Computed values

Crystal	Symmetry	Case	Method	Result	expt.
MoF₃	R3̄c	-	r2SCAN+U	volume 14.2 Å³ per atom	volume 14.10 Å³/atom (diffraction)
NaCaGeO₄H	P2₁	-	HSE	calculated least direct gap 5.64 eV; calculated band gap with spin-orbit coupling 5.64 eV	-
Cr₂TeSe₂	Immm	-	r²SCAN	formation energy -0.59 eV per atom	-
HfSi₂GeO₈	Cmm2	at 4.5 GPa	optB88-vdW	volume 9.4 Å³ per atom	-
junction between Al₀.₅₆₂₅Ga₀.₄₃₇₅As₀.₈₁₂₅P₀.₁₈₇₅ and Al₀.₁₈₇₅Ga₀.₈₁₂₅As, pseudomorphic on GaAs(001)	-	-	HSE06 with spin–orbit coupling	electron barrier from the first layer into the second -0.104 eV; hole barrier from the first layer into the second -0.282 eV; calculated first layer's gap 1.92 eV; calculated second layer's gap 1.53 eV	-
VSbO₄	P2₁/c	T/K = 300	r²SCAN	cubic forces at classical thermal displacements percent of harmonic 13; four phonon percent of heat carrying phonons scattering 2; tunnelling percent of conductivity 1	-
W3MoS8	P-6m2	S vacancy, site 2h at 1/3 2/3 0.44	r2SCAN+rVV10 with HSE06 band edges	zero phonon line (hole capture at charge -1) 0.82 eV; relaxation energy (hole capture at charge -1) 0.06 eV; emission peak if radiative (hole capture at charge -1) 0.76 eV; emission width at 300 K (hole capture at charge -1) 0.13 eV	-
MnRhP	P-62m	Mn and Rh on each other's sites, charge: 0	r²SCAN	energy to exchange two nearby atoms 0.65 eV	-
Fe₂MnLi₆O₆	C2/m	-	r2SCAN+U shifted to the HSE06 gap	refractive index at 589 nm (along b) 1.89; refractive index at 589 nm (at 23° from c) 1.91; refractive index at 589 nm (at 42° from a) 1.92	-
ordered LiMg₀.₅Zn₀.₅F₃	R3	-	r2SCAN with spin–orbit coupling	r2SCAN gap with the coupling 6.60 eV	-
LaMg5Ga2	Immm	(121) surface	r2SCAN+rVV10	work function 3.79 eV	-
vacancy-ordered double perovskite ZrRb₂Cl₆	-	-	r2SCAN+rVV10	elastic constant (C11) 26.9 GPa; elastic constant (C12) 13.6 GPa; elastic constant (C44) 12.2 GPa	-